Computed values

NaZnAsO4 [No. 173] | r²SCAN | bulk elastic modulus 43 GPa
BaPtAuBi2 [P21/m] | r2SCAN+rVV10 | absorption cross section per unit volume of a small sphere in water from 400 to 700 nm 18 μm²/μm³ | absorption cross section per unit volume of a small sphere in water from 700 to 1350 nm 6.8 μm²/μm³
YBS3O12 [No. 15], O interstitial | r2SCAN with HSE06 band edges | trap level Et − Ev (−1/−2) 3.97 eV | trap depth Ec − Et (−1/−2) 3.59 eV
Na3Y3NpS8 [R-3m] | r²SCAN | in-plane (ab) hole effective mass 9.0 mₑ
NpAu2Si2 [No. 139], (100) surface plane, 4.2 Å thick | PBEsol | magnetization M 0.81 μ_B/atom
Mn5O8 [No. 12] | r2SCAN+U | one-dimensional rms displacement of Mn atoms at 0 K 0.038 Å | one-dimensional rms displacement of O atoms at 0 K 0.052 Å
Sr5Au2Ga [No. 69], neutral Sr-site vacancy (4-fold site), 32 atoms per supercell, pure elements as reference | PBEsol (remark: doubtful: it relaxed to a cell whose proportions differ from the given one's by over 8%) | E_f 0.77 eV
BaInSi [No. 74] | r²SCAN | optical reflectivity R at 450 nm 41 % | optical reflectivity R at 550 nm 40 % | optical reflectivity R at 633 nm 42 % | optical reflectivity R at 650 nm 42 %
BeSi2O5 [No. 62] | HSE06 | calculated bandgap 6.77 eV
Nb2MnGa3 [No. 166] | r²SCAN | resistivity × MFP, worst axis 32.6 ×10⁻¹⁶ Ω m²
LaCu3Au2 [No. 191] | r²SCAN | density of states at the Fermi level 0.50 per eV per atom
rhombohedral LaAlO3(11-20) on top of ScAlO3(001) | r2SCAN+rVV10 with HSE06 band edges | band offset VBM(LaAlO3) − VBM(ScAlO3) -0.287 eV | band offset CBM(LaAlO3) − CBM(ScAlO3) -1.58 eV
Cu3Au3Al2 [No. 47] | r²SCAN | bulk elastic modulus 152 GPa
CuAuVO5 [C2/m] | r2SCAN+U | site magnetic moment (max.) 0.67 μ_B | magnetisation μ0M 0.00 T | energy by which FM order is favored over the best competing order -4.8 meV per magnetic atom
Pt3Pb on Ga2AsP(001) | r2SCAN with HSE06 band edges (remark: this method failed its lab check) | electron injection barrier 1.15 eV | hole injection barrier 0.66 eV
CsBiCuCl6 [No. 5] | r2SCAN+U+rVV10 | nearest-neighbour bond length d(Cu–Cl) 2.29 Å | nearest-neighbour bond length d(Bi–Cl) 2.63 Å | nearest-neighbour bond length d(Cs–Cl) 3.40 Å
Sc3ZnIn2 [No. 123] | r²SCAN | bulk elastic modulus 76 GPa
CrTiMoO6 [No. 102], double counting: following, kelvin: 600 | PBEsol+DMFT at 600 K | share of the density of states projected onto magnetic ions at the poorer gap edge in dynamical mean-field theory (0 if there is no gap or a wide band sets it) 66 %
SrRh4As2 [P42/mnm] | r²SCAN | absorption cross section per unit volume of a small sphere in water from 400 to 700 nm 18 μm²/μm³ | absorption cross section per unit volume of a small sphere in water from 700 to 1350 nm 3.9 μm²/μm³
BaAg2SiTe2Se2 [No. 5] | r2SCAN+rVV10 | centre of gravity of the occupied Te 5s states with respect to the top of the valence band -11.77 eV | 5p-projected electron count per Te site in the occupied bands 4.7 | centre of gravity of the occupied Te 5p states with respect to the top of the valence band -3.21 eV | 4p-projected electron count per Se site in the occupied bands 4.8 | centre of gravity of the occupied Se 4p states with respect to the top of the valence band -3.54 eV
GdVO4(110) covered by Mg(10-10) | r2SCAN+rVV10 with HSE06 band edges (remark: this method failed a lab check: a barrier's change between two metals on one substrate; 4f levels left out) | electron injection barrier 0.36 eV | hole injection barrier 4.10 eV
Ba3Ge2Sb2 [No. 71] | r2SCAN+rVV10 | Fermi-level DOS projected onto Ba 5d orbitals (per eV per Ba atom) 0.35 | Fermi-level DOS projected onto Ge 4s orbitals (per eV per Ge atom) 0.040 | Fermi-level DOS projected onto Ge 4p orbitals (per eV per Ge atom) 0.66 | Fermi-level DOS projected onto Sb 5s orbitals (per eV per Sb atom) 0.032 | Fermi-level DOS projected onto Sb 5p orbitals (per eV per Sb atom) 0.21
LaHfSn [P4/nmm] | r²SCAN | 5s-projected electron count per Sn site in the occupied bands 1.3 | occupied Sn 5s band centre relative to EF -7.43 eV | 5p-projected electron count per Sn site in the occupied bands 3.1 | occupied Sn 5p band centre relative to EF -2.05 eV
UPTe [No. 139] | HISS | magnetization M 0.72 μ_B/atom [measured: saturation moment per atom = 0.4567 μB (5 K, spontaneous moment from easy-axis magnetisation)]